Calculated properties

Task: estimate the HSEsol result for GeTiO3 [Amm2].
Answer: computed band-gap energy 3.11 eV

Q: What does PBE give for CuMn₂O₄ [Fd-3m]?
A: The mass density is 5.62 g cm⁻³, the signed distance to the hull of all other phases (positive above) is 26 meV atom⁻¹, the cohesive energy is 4.82 eV per atom and the density of states at the Fermi level is 0.27 per eV per atom.
When it is measured, the density is 5.01 g/cm³.

Task: estimate the r²SCAN result for LaPtH₃ [Cmcm].
Answer: mass density 9.35 g cm⁻³, signed distance to the hull of all other phases (positive above) 44 meV atom⁻¹, cohesive energy 3.98 eV per atom and density of states at the Fermi level 0.36 per eV per atom

Task: estimate the rev-vdW-DF2 result for B₂PSb [R3m] ((0001) in-plane biaxial strain of +3%).
Answer: lowest q = 0 optical phonon frequency ν_opt (minus sign if imaginary) 149.1 cm-1

Q: What does PBEsol give for tetragonal rutile SnO₂?
A: The average electron effective mass is 0.18 mₑ.
When it is measured, the electron mass is 0.3 m_e (density-of-states).

Task: estimate the r²SCAN result for TiIn [P4/mmm].
Answer: mass density 7.13 g cm⁻³ and density of states at the Fermi level 0.69 per eV per atom

Q: What does HSE06 give for TiFeAs [Pnma]?
A: The computed band-gap energy is 0.00 eV.

Task: estimate the VASP (PBEsol with hybrid band edges) result for Ga-doped 4H-SiC (10^19.4 cm⁻³) grown at 1200 °C with an anion share of 1 (remark: in holes, at the solubility limit).
Answer: log₁₀ of the upper limit on doping in cm⁻³ 14.51

Task: estimate the GW (G₀W₀@PBE) result for NaCl-type BaTe ([001] axis strained uniaxially by -0.75%).
Answer: computed minimum vertical band gap 2.824 eV

Task: estimate the HSE06 result for the (010) face of Si₂P₂S [Cmc2₁] (12.5 Å thick film).
Answer: surface ionisation energy 6.02 eV

Task: estimate the PET-OMAD-S (machine-learned potential) result for InAlPSb [P3m1].
Answer: volume per atom 26.8 Å³/atom

Q: What does GW (G₀W₀@PBE) give for rutile GeO₂?
A: The computed band-gap energy is 3.63 eV.
In the lab, GeO2 (P42/mnm) shows a band gap of 4.68 eV (rutile).

Task: estimate the r2SCAN+D4 result for BiBr3 [R-3c].
Answer: mass density 5.51 g cm⁻³ and signed distance to the hull of all other phases (positive above) 32 meV atom⁻¹
Measurements on BiBr3 (P21/c) find a density of 5720 kg/m³, or 5.72 g/cm³ (298 K).

Task: estimate the PET-OMat-S (machine-learned potential) result for AlNbC₂ [P3m1] (remark: doubtful).
Answer: lowest q = 0 optical phonon frequency ν_opt (minus sign if imaginary) 122.0 cm-1

Task: estimate the r2SCAN+U+rVV10 result for InVCl3 [P63/mmc].
Answer: volume per atom 24.4 Å³/atom

Q: What does PBE0 give for RbAgF₄ [P4₂/m]?
A: The volume per atom is 29.3 Å³/atom.

Task: estimate the r²SCAN result for SrTiO₃ [Ima2].
Answer: volume per atom 11.9 Å³/atom
Experimentally, SrTiO3 (Pm-3m) has a volume of 11.91 Å³/atom (diffraction).

Q: What does HSEsol give for BaAg2SnTe4 [I222]?
A: The computed band-gap energy is 0.11 eV.

Q: What does GFN1-xTB (tight binding) give for C [Fd-3m] (-2% biaxial strain in the (001) plane)?
A: The average electron effective mass is 0.36 mₑ.
Experimentally, unstrained C (diamond, Fd-3m) has an electron mass of 0.386 m_e (single crystal, conductivity, time-resolved cyclotron resonance).

Q: What does r²SCAN give for LiOH [I41/acd]?
A: The net magnetic moment μ is 0.00 μB/atom.

Task: estimate the HSE06 result for KCuSe [P63/mmc].
Answer: net magnetic moment μ 0.00 μB/atom

Q: What does PBE give for BaMn2GeAs [P4/mmm]?
A: The mass density is 5.99 g cm⁻³, the signed distance to the hull of all other phases (positive above) is 52 meV atom⁻¹, the cohesive energy is 3.73 eV per atom and the density of states at the Fermi level is 0.32 per eV per atom.

Q: What does B3LYP give for InAl₂As₃ [I-4m2]?
A: The computed minimum vertical band gap is 2.240 eV.

Q: What does PBE give for UIrSn [P-62m]?
A: The volume per atom is 21.3 Å³/atom.